## orthorhombic CdHg2Zn2S5 in Imm2
PET-OMAD-S (machine-learned potential) results
mean atomic volume: 23 Å3/atom

## orthorhombic HfGe in Cmcm
r2SCAN results
mean Bader basin volume V_Bader of Hf: 15.2 Å3
mean Bader basin volume V_Bader of Ge: 21.1 Å3

## 2H-SnS2 in P-3m1
PET-OMAD-S+D3(BJ) (machine-learned potential) results
mean atomic volume: 21 Å3/atom

## orthorhombic Sc4B3C4 in Cmmm
r2SCAN results
ħω_p (intraband, unscreened): 3.54 eV
smallest eigenvalue of the unscreened plasma frequency tensor: 2.47 eV
energy of the lowest plasmon mode: 12.09 eV
opaque-surface solar absorptance α_sol: 58 %
VLT (10 nm film): 43 %
spectral extent of optical hyperbolicity: 0.00 eV

## Ag2Sb2SeS5 in Cm
PET-OMat-S (machine-learned potential) results
bulk modulus B: 30 GPa

## tetragonal MgZn2O3 in I-4m2, pressure: 15 GPa
M06-SX results
calculated Eg^dir: 3.792 eV
experimental value: MgZn2O3 (alloy, P63mc): band gap 3.99 eV (film, optical transmission)

## hexagonal NaBaP in P-62m
HSE06 with spin-orbit coupling where it matters, over all directions results
conduction-band effective mass: 0.39 m0

## rhombohedral YScZn17 in R3m
r2SCAN results
imaginary dielectric function ε2 (interband only) at 0.5 eV: 100
imaginary dielectric function ε2 (interband only) at 0.75 eV: 70
imaginary dielectric function ε2 (interband only) at 1 eV: 40
imaginary dielectric function ε2 (interband only) at 1.25 eV: 28
imaginary dielectric function ε2 (interband only) at 1.5 eV: 28
imaginary dielectric function ε2 (interband only) at 2 eV: 27

## Ti3Co in Pnma
r2SCAN results
mean Bader effective charge QB of Ti: 0.69 e
mean Bader effective charge QB of Co: -2.07 e

## triclinic YAu2InSe5 in P-1
r2SCAN+rVV10 results
enthalpy of formation: -0.8 eV atom⁻¹

## C14H17NO2S3 in P-1
r2SCAN + spin-orbit coupling results
r²SCAN energy gap with spin-orbit interaction: 2.90 eV

## monoclinic RbCuTeSe3 in P2_1/m
r2SCAN+rVV10 results
Cu 3d partial density of states at the Fermi level per eV per Cu atom: 0.26
Te 5s partial density of states at the Fermi level per eV per Te atom: 0.001
Te 5p partial density of states at the Fermi level per eV per Te atom: 0.099
Se 4p partial density of states at the Fermi level per eV per Se atom: 0.14

## monoclinic Pd5Zn in C2/m
HSE06 results
mean atomic volume: 15 Å3/atom

## CsCl-type ruthenium monosilicide in Pm-3m, +2.25% shear deformation between [110] and [001]
r2SCAN results
calculated band gap: 0.0 eV
experimental value: unstrained RuSi (P213): band gap 0.31 eV (activated resistivity)

## tetragonal strontium oxyorthosilicate in P4/ncc, hole carriers
r2SCAN + spin-orbit coupling results
S at carrier concentration 1e+18 cm⁻³ and T = 600 K: 843 μV/K
S at carrier concentration 1e+19 cm⁻³ and T = 600 K: 644 μV/K
S at carrier concentration 1e+20 cm⁻³ and T = 600 K: 446 μV/K
S at carrier concentration 1e+21 cm⁻³ and T = 600 K: 247 μV/K

## orthorhombic Ni2Pd2Si in Cmm2, (2,2) superlattice
r2SCAN results
DOS within ~0.4 eV of EF: 0.745 states/eV per atom

## monoclinic BiScS3 in P2_1/m
r2SCAN + spin-orbit coupling results
remark: The undoped crystal's own electrons and holes change the coefficient by 10 μV/K or more up to 10¹⁸ per cm³ at 900 K, and the second set's often at heavier doping and lower temperature too. Those values hang on the gap, and on giving electrons and holes the same relaxation time. r2SCAN usually makes a gap too narrow. HSE06 gives these bands a gap of 1.39 eV
intrinsic carrier conc. (T = 600 K): 4.2e+15 per cm³
intrinsic carrier conc. (T = 900 K): 2.4e+17 per cm³

## orthorhombic Rh2ZrSn in Pmmn
r2SCAN results
zz component of the Rh electric-field-gradient tensor in its principal axis system: 3.41 ×10²¹ V/m²
(Vxx − Vyy)/Vzz at the Rh site: 0.64
zz component of the Zr electric-field-gradient tensor in its principal axis system: 0.12 ×10²¹ V/m²
(Vxx − Vyy)/Vzz at the Zr site: 0.33
size of the Zr NMR quadrupolar coupling CQ: 0.497 MHz
Zr NQR frequency ν_NQR (highest line): 0.146 MHz

## orthorhombic Na2PdO2 in Immm
r2SCAN results
E_hull: 0.0 meV/atom
atomization energy per atom: 3.62 eV atom⁻¹
calculated density: 4.55 g/cm³
experimental value: Na2PdO2 (orthorhombic): density 4.6 g/cm³ (X-ray density, X-ray diffraction)

## orthorhombic LaZnGa in Imma
PBEsol results
shear sound speed (polycrystalline): 2.286 km s⁻¹
Debye temperature ΘD from the average sound velocity: 277.2 K

## 6R-calcium disilicide
r2SCAN + spin-orbit coupling results
remark: The undoped crystal's own electrons and holes change the coefficient by 10 μV/K or more up to 10²¹ per cm³ at 300 K, up to 10²¹ at 600 K and up to 10²¹ at 900 K, and the second set's often at heavier doping and lower temperature too. Those values, of which some even have their sign reversed, hang on the overlap, and on giving electrons and holes the same relaxation time. r2SCAN can close a real gap. HSE06 gives these bands no gap
σa/τ (undoped, 300 K): 160 ×10¹⁸ per Ω m s
σa/τ (undoped, 600 K): 160 ×10¹⁸ per Ω m s
σa/τ (undoped, 900 K): 160 ×10¹⁸ per Ω m s
undoped conductivity σ along lattice vector c divided by scattering time τ at 300 K: 100 ×10¹⁸ per Ω m s
undoped conductivity σ along lattice vector c divided by scattering time τ at 600 K: 100 ×10¹⁸ per Ω m s
undoped conductivity σ along lattice vector c divided by scattering time τ at 900 K: 100 ×10¹⁸ per Ω m s

## orthorhombic AGS in Pna2_1, Ga vacancy defect (Vac_Ga)
r2SCAN with HSE06 band edges results
remark: further charges may be stable
E(2+/1+) - E_VBM: 0.27 eV
E_CBM - E(2+/1+): 2.11 eV
E(1+/1−) - E_VBM: 0.87 eV
E_CBM - E(1+/1−): 1.52 eV
E(1−/2−) - E_VBM: 1.39 eV
E_CBM - E(1−/2−): 1.00 eV

## KZnInBr4 in P21/m
r2SCAN+rVV10 results
electron DOS effective mass: 0.83 m0
conduction band effective density of states Nc at 300 K: 1.9e+19 per cm³
E_CB2 − E_CB1: 0.34 eV
effective mass of holes: 1.3 m0
mdh*: 2.0 m0
effective valence band density of states (300 K): 7.1e+19 per cm³

## In5N3As2 in R-3m
PBEsol results
lowest ω_opt(Γ) (< 0 if imaginary): 47.47 1/cm